Au$_{2}$SnS$_{2}$Se in No. 36 by PET-OMAD-S+D3(BJ) (machine-learned potential) (remark: without LO-TO splitting) → highest Γ-point phonon frequency 381 1/cm
AlC4N2H4Br3 in C2/c by r²SCAN+rVV10 (remark: without LO-TO splitting) → highest Γ-point phonon frequency 3211 1/cm
TiNb$_{2}$Ru$_{2}$N$_{5}$ in No. 156 by PET-OMAD-S (machine-learned potential) (remark: without LO-TO splitting) → highest Γ-point phonon frequency 621 1/cm
Ca$_{4}$HfTi$_{3}$Si$_{4}$O$_{20}$ in No. 2 by PBE0 (remark: without LO-TO splitting) → highest Γ-point phonon frequency 1041 1/cm
Sr2Ta2O7 in Cmcm by r²SCAN (remark: without LO-TO splitting) → highest Γ-point phonon frequency 878 1/cm
CuIn3Sb3 in Fmm2 by PET-OMat-S (machine-learned potential) (remark: doubtful: it relaxed to a cell whose proportions differ from the given one's by over 8%; without LO-TO splitting) → highest Γ-point phonon frequency 104 1/cm
In$_{2}$PSb in No. 26 by GGA-PBEsol (remark: without LO-TO splitting) → highest Γ-point phonon frequency 309 1/cm
PbLaAgSeTe$_{2}$ in No. 63 by HSE (remark: without LO-TO splitting) → highest Γ-point phonon frequency 149 1/cm
LiCdBO$_{3}$ in No. 2 by r²SCAN (remark: without LO-TO splitting) → highest Γ-point phonon frequency 1264 1/cm
reidite (ZrSiO$_{4}$), +0.8% biaxial strain in the (001) plane by rigid-ion Morse (force field) (remark: without LO-TO splitting) → highest Γ-point phonon frequency 902 1/cm; vs experimental value: unstrained ZrSiO4 (I41/a): highest zone-centre phonon 887 cm⁻¹ (298 K, Raman)
HfSnSe$_{2}$Te$_{2}$ in No. 156 by r²SCAN+rVV10 (remark: without LO-TO splitting) → highest Γ-point phonon frequency 226 1/cm
BaSrCo$_{3}$O$_{5}$ in No. 38 by GGA-PBEsol (remark: without LO-TO splitting) → highest Γ-point phonon frequency 713 1/cm
Pb$_{5}$Ge$_{2}$Si$_{3}$ in No. 44 by PET-MAD-S 1.6 (machine-learned potential) (remark: doubtful: it relaxed to a cell whose proportions differ from the given one's by over 8%; without LO-TO splitting) → highest Γ-point phonon frequency 438 1/cm
PbSi$_{3}$Ge$_{4}$ in No. 160, -0.75% biaxial strain in the (0001) plane by r²SCAN (remark: without LO-TO splitting) → highest Γ-point phonon frequency 394 1/cm
Li$_{2}$SnO$_{3}$ in No. 65, +2.4% uniaxial strain along [100], other dimensions held by DFT-LDA (remark: without LO-TO splitting) → highest Γ-point phonon frequency 618 1/cm
LaAg$_{6}$Si$_{2}$ in No. 123 by GGA-PBEsol (remark: without LO-TO splitting) → highest Γ-point phonon frequency 412 1/cm
Sr$_{2}$FeCrSe$_{6}$ in No. 225 by PET-OMat-S (machine-learned potential) (remark: without LO-TO splitting) → highest Γ-point phonon frequency 216 1/cm
chalcostibite CuSbS$_{2}$, -2.4% biaxial strain in the (001) plane by GGA-PBEsol (remark: without LO-TO splitting) → highest Γ-point phonon frequency 356 1/cm; vs experimental value: CuSbS2 (orthorhombic chalcostibite, Pnma): highest zone-centre phonon 332 cm⁻¹ (film, Raman spectroscopy)
Ca$_{3}$GeO in No. 74, +2.25% biaxial strain in the (001) plane by GGA-PBEsol (remark: without LO-TO splitting) → highest Γ-point phonon frequency 368 1/cm
MoP in No. 109 by r²SCAN (remark: without LO-TO splitting) → highest Γ-point phonon frequency 440 1/cm; vs experimental value: MoP (P-6m2): highest zone-centre phonon 409 cm⁻¹ (single crystal, Raman at room temperature)
Ba2BeP2 in Ibam by r²SCAN+rVV10 (remark: without LO-TO splitting) → highest Γ-point phonon frequency 442 1/cm
WRu$_{4}$Ag$_{3}$ in No. 139 by PET-OMat-S (machine-learned potential) (remark: without LO-TO splitting) → highest Γ-point phonon frequency 218 1/cm
SrGaSiH in No. 156, +2.4% biaxial strain in the (10-10) plane by r²SCAN (remark: without LO-TO splitting) → highest Γ-point phonon frequency 1139 1/cm
CoNiCu in No. 156 by EAM (force field) (remark: without LO-TO splitting) → highest Γ-point phonon frequency 271 1/cm